Simulation summary

When AgNO₂ (space group Imm2) is calculated with DFT (LDA), the volume is 12.0 Å³/atom. Measurements on AgNO2 (Imm2) find a volume of 14.10 Å³/atom (diffraction).
When WSnO₄ (space group P2₁/c) is calculated with r2SCAN+rVV10, the volume is 15.7 Å³/atom. Experimentally, WSnO4 (Pnna) has a volume of 13.65 Å³/atom (diffraction).
We ran DFT-PBEsol on hcp Y and found that its resistivity times mean free path, ρλ (in the basal plane) is 14.00 10⁻¹⁶ Ω m², its resistivity times mean free path, ρλ (along c) is 6.173 10⁻¹⁶ Ω m², its Poisson's ratio (Hill average) is 0.240, its longitudinal speed of sound in a polycrystal is 4.076 km/s, its transverse speed of sound in a polycrystal is 2.385 km/s and its elastic Debye temperature is 249.6 K. As measured, it has a Poisson's ratio of 0.265 (derived from other measured elastic data), a longitudinal speed of sound of 4.1 km/s (293 K), a transverse speed of sound of 2.52 km/s and a Debye temperature of 256 K (hexagonal, low-temperature value).
We ran hybrid DFT (HSE06) on InHgF₅ (space group Pmmm) and found that its theoretical least direct gap is 4.36 eV, its density is 5.66 g/cm³ and its energy above competing phases is 18 meV/atom.
When LiSbSiO5 (space group Cc) is calculated with DFT (r2SCAN), the density is 4.24 g/cm³, the energy above competing phases is 2 meV/atom and the cohesive energy is 5.16 eV/atom.
When HgZn3Ge2S8 (space group C2) is calculated with hybrid DFT (HSE06), the theoretical least direct gap is 3.12 eV.
When Al₂Sr₃Si₂ (space group Immm) is calculated with DFT (r2SCAN), the density is 3.16 g/cm³, the energy above competing phases is -42 meV/atom, the cohesive energy is 3.61 eV/atom and the states at Fermi level is 0.27 per eV per atom.
When Au₃CsO₂ (space group P3̄m1) is calculated with hybrid DFT (HSE06), the theoretical least direct gap is 3.15 eV.
We ran DFT (r2SCAN) on spinel Cu₂GeO₄ (space group I4₁/amd) and found that its largest atomic moment is 0.67 μB and its magnetisation is 0.00 T. Experiment gives it an ordered moment of 0.89 μB (for Cu, roughly, at 2 K, by neutron diffraction, on a powder).
We ran DFT (r2SCAN) on KNO3 (space group P6322) and found that its net moment is 0.00 μB/atom.
When Ti₅HfC₃N₃ (space group Pm) is calculated with GFN1-xTB (tight binding), the shear modulus (Hill average) is 119.0 GPa and the Young's modulus (Hill average) is 304.4 GPa.
We ran optB88-vdW on B₂SeS (space group P3m1) and found that its barrier to sliding is 0.86 meV/Å² and its barrier to sliding, at the harder gap if there are two is 1.14 meV/Å².
We ran an independent-particle absorption spectrum (r2SCAN+D4, shifted to HSE06's gap) on W₂O₅Cl₂ (space group Cmm2) (remark: by direct transitions alone, 0.06 eV above the indirect gap) and found that its photon energy at which absorption reaches 1 per μm is 2.67 eV.
When calcite-type MgCO₃ ((0001) plane strained biaxially by +0.5%) is calculated with TPSS, the hole mass (harmonic mean over directions) is 3.324 m_e, the energy relative to the unstrained cell is 0.288 meV/atom and the mean in-plane stress, positive in tension is 1.413 GPa.
We ran PET-MAD-S 1.6+D3(BJ) (machine-learned potential) on Rb₂B₂SeS₅ (space group P2₁) and found that its energy of formation is -0.91 eV/atom.
When BiLiO₂ (space group Pnma) is calculated with r2SCAN+D4, the density is 7.35 g/cm³ and the energy above competing phases is 42 meV/atom.